We ran r2SCAN+rVV10 on Ba2SrTe3 [P-3m1] and found that its E_above_hull is 6 meV atom⁻¹, its crystal binding energy relative to isolated atoms is 4.40 eV per atom, its D_calc is 5.02 g/cm³ and its formation energy with SOC is -2.076 eV per atom.
When SrAgScTe3 [Pnma] is calculated with r2SCAN+rVV10, the nearest-neighbour bond length d(Ag–Te) is 2.80 Å, the nearest-neighbour bond length d(Sc–Te) is 2.91 Å and the nearest-neighbour bond length d(Sr–Te) is 3.30 Å.
We ran r2SCAN+rVV10 on Ge-Se-Te-As glass (24 at.% Se, 24 at.% Te and 8 at.% As, balance Ge) (remark: a learned potential made the glass; this method failed its lab check; its conductivities tend to be low) and found that its thermal conductivity at 600 K from Allen-Feldman theory is 0.177 W m⁻¹ K⁻¹.
We ran r2SCAN+U shifted to the HSE06 gap on Cs3FeO4 [Imm2] and found that its theoretical optical absorption onset relative to Eg is 0.02 eV, its direct-transition absorption onset at α = 10 × 10⁴ cm⁻¹ is 3.29 eV, its direct contribution to the absorption coefficient at 589 nm is 0.00 per μm and its ideal solar cell efficiency η (thickness L = 0.5 μm, direct absorption) is 7.1 %.
When In2Pa2S5 [Cmce] is calculated with r2SCAN+rVV10, the plasma energy is 0.41 eV, the rms band velocity at the Fermi level is 1.05 ×10⁵ m/s, the ρ0 × λ is 330 ×10⁻¹⁶ Ω m², the min. plasma freq. is 0.39 eV, the ωp,max is 0.42 eV and the ρλ product along the best axis is 299 ×10⁻¹⁶ Ω m².
We ran r2SCAN on PdAgCuS4 [Imma] (at 6 GPa) and found that its distance from silver to the furthest atom in its first coordination sphere is 2.433 Å and its relative change in volume ΔV/V0 is -6.322 %.
When KBi3O4Cl2 [Cmcm] is calculated with r2SCAN, the valence-band separation Ev1 − Ev2 is 0.00 eV.
We ran PBEsol on EuSrTi2O6 [I-42m] (at 4 GPa) and found that its theoretical band-gap energy is 0.00 eV.
We ran r2SCAN on MgAuZn2 [Cmcm] and found that its N_5d(EF) of Au in states/(eV·Au atom) is 0.040 and its N_3d(EF) of Zn in states/(eV·Zn atom) is 0.005.
When YPd [Cmcm] (-2.4% uniaxial strain along [010]) is calculated with MEAM (force field), the softest optical mode frequency at q = 0 (negative if unstable) is 19.02 cm⁻¹.
We ran r2SCAN on VW14Mo [Cmmm] and found that its theoretical band-gap energy is 0.00 eV.
We ran PET-OMat-S (machine-learned potential) on hexagonal La2O3 [P-3m1] (-1% uniaxial strain along [11-20]) and found that its mean atomic volume is 16.6 A^3/atom. Experimentally, unstrained La2O3 (Ia-3) has a volume of 18.62 Å³/atom (diffraction).
When Zr3NiSb7 [Pnma] is calculated with r2SCAN, the product of resistivity and electron mean free path along the least favourable axis is 208 ×10⁻¹⁶ Ω m².
When a (110)-oriented ζ-Fe2N-type CV2 surface (3.5 Å film) is calculated with r2SCAN, the D(E) averaged from about 0.2 eV below to about 0.2 eV above EF is 0.732 states/eV per atom.
When LiAlSi(110)/AlWO4(20-1) is calculated with r2SCAN+rVV10, the ideal work of separation (W_sep) is 1.35 J/m², the shortest interatomic distance across the interface is 1.75 Å and the dipole potential step across the interface is -1.73 eV.
We ran r2SCAN+U+rVV10 and HSE06 on NH4Fe(HPO3)2 [P63mc] (remark: has imaginary modes) and found that its electronic part of the relative permittivity (εel) is 2.83, its refractive index is 1.68, its birefringence is 0.144, its optical reflectivity at photon energies below Eg is 0.065, its electronic part of the polarisability (αel) is 14.1 Å³ per formula unit and its highest longitudinal-optic (LO) polar mode frequency is 3473 cm⁻¹.
We ran HSE06 with spin–orbit coupling on the GaAs–In0.375Ga0.625As0.25P0.75 heterointerface, pseudomorphic on GaAs(001) and found that its conduction-band edge of In0.375Ga0.625As0.25P0.75 above that of GaAs is 0.089 eV, its valence-band edge of GaAs above that of In0.375Ga0.625As0.25P0.75 is 0.304 eV, its theoretical band gap Eg of GaAs is 1.304 eV and its theoretical band gap Eg of In0.375Ga0.625As0.25P0.75 is 1.698 eV.
We ran r2SCAN on Ta2Si [Pnma] and found that its B0 is 221 GPa.
We ran r2SCAN+rVV10 with HSE06 band edges on a vacancy on the La sublattice in SrLaAsSe [R3m] and found that its zero-phonon energy for electron capture at a centre of charge -2 is 0.69 eV, its Franck–Condon relaxation energy on electron trapping by the -2 charge state is 0.27 eV, its average vibrational quantum for electron capture by a centre of charge -2 is 18 meV, its HR factor S, lower limit (e⁻ capture, charge state -2) is 14.8, its configuration-coordinate crossing-point barrier for electron capture by the -2 charge state is 0.16 eV and its free-to-bound emission peak (radiative electron capture, initial q = -2) is 0.42 eV.
We ran r2SCAN on YbPdIn4 [Cmcm] and found that its absorption cross section per particle volume (C_abs/V) for a small sphere immersed in water, 400 to 700 nm is 14 μm²/μm³ and its absorption cross section per particle volume (C_abs/V) for a small sphere immersed in water, 700 to 1350 nm is 3.8 μm²/μm³.
We ran HSE12 on GaBNP [Pmc21] and found that its mean atomic volume is 11.7 A^3/atom.
We ran MACE-MPA-0 (machine-learned potential) on Ru4CuPtAl6 [C2/m] and found that its E_f is -0.75 eV per atom.
When holes in Zn3BeTe4 [P-43m] is calculated with r2SCAN with spin–orbit coupling, the Seebeck coefficient S at T = 900 K and doping concentration 1e+18 cm⁻³ is 616 uV/K, the Seebeck coefficient S at T = 900 K and doping concentration 1e+19 cm⁻³ is 419 uV/K, the Seebeck coefficient S at T = 900 K and doping concentration 1e+20 cm⁻³ is 229 uV/K and the Seebeck coefficient S at T = 900 K and doping concentration 1e+21 cm⁻³ is 89 uV/K.
We ran HISS on Sr6IrO [P-31m] (+0.8% uniaxial strain along [0001]) and found that its D(E) averaged from about 0.2 eV below to about 0.2 eV above EF is 0.567 states/eV per atom, its E_strain is 0.537 meV atom⁻¹ and its axial stress under uniaxial loading (tensile positive) is 0.492 GPa.
We ran r2SCAN on FeRhAl2 [P4/mmm] and found that its B0 is 164 GPa.
When MgZnTe2 [P-4m2] is calculated with r2SCAN+rVV10, the ⟨q_Bader⟩(Mg) is 1.60 e, the ⟨q_Bader⟩(Zn) is 0.63 e and the ⟨q_Bader⟩(Te) is -1.11 e.
We ran HSE06 on ThVN3 [R3c] and found that its theoretical lowest direct bandgap is 2.13 eV.
When RbKCuVSe4 [F222] is calculated with HSE06, the theoretical lowest direct bandgap is 2.14 eV.
When the LaSc0.75In0.25O3–KTa0.25Nb0.75O3 heterointerface, pseudomorphic on KTa0.25Nb0.75O3(001) is calculated with a dielectric-dependent hybrid with spin–orbit coupling (remark: this method failed a lab check: barrier for electrons), the conduction-band edge of KTa0.25Nb0.75O3 above that of LaSc0.75In0.25O3 is -3.416 eV.
We ran HSE06 on K3Sc2TiTe6 [C2/m] and found that its theoretical lowest direct bandgap is 1.59 eV and its theoretical band gap including spin-orbit coupling is 1.28 eV.
When Si-Zn-Ti-O glass (cation ratio Si:Zn:Ti = 63:19:18) is calculated with r2SCAN+rVV10 (remark: a learned potential made the glass), the κ_min (Cahill-Pohl, 300 K) is 0.96 W m⁻¹ K⁻¹, the high-temperature limit of the Cahill-Pohl minimum thermal conductivity is 1.1 W m⁻¹ K⁻¹, the vL is 5.16 km/s and the transverse sound velocity is 2.99 km/s.
We ran Boltzmann equation in r2SCAN+U on MgCoMo4O8 [F-43m] (temperature: 300) (remark: without scattering by spins) and found that its average lattice thermal conductivity at 300 K (r2SCAN+U) is 21.4 W m⁻¹ K⁻¹, its κ_lat along the lowest-conductivity axis (T = 300 K, BTE, r²SCAN+U) is 21.41 W m⁻¹ K⁻¹ and its lattice thermal conductivity anisotropy κ_max/κ_min at 300 K (r2SCAN+U, BTE) is 1.00.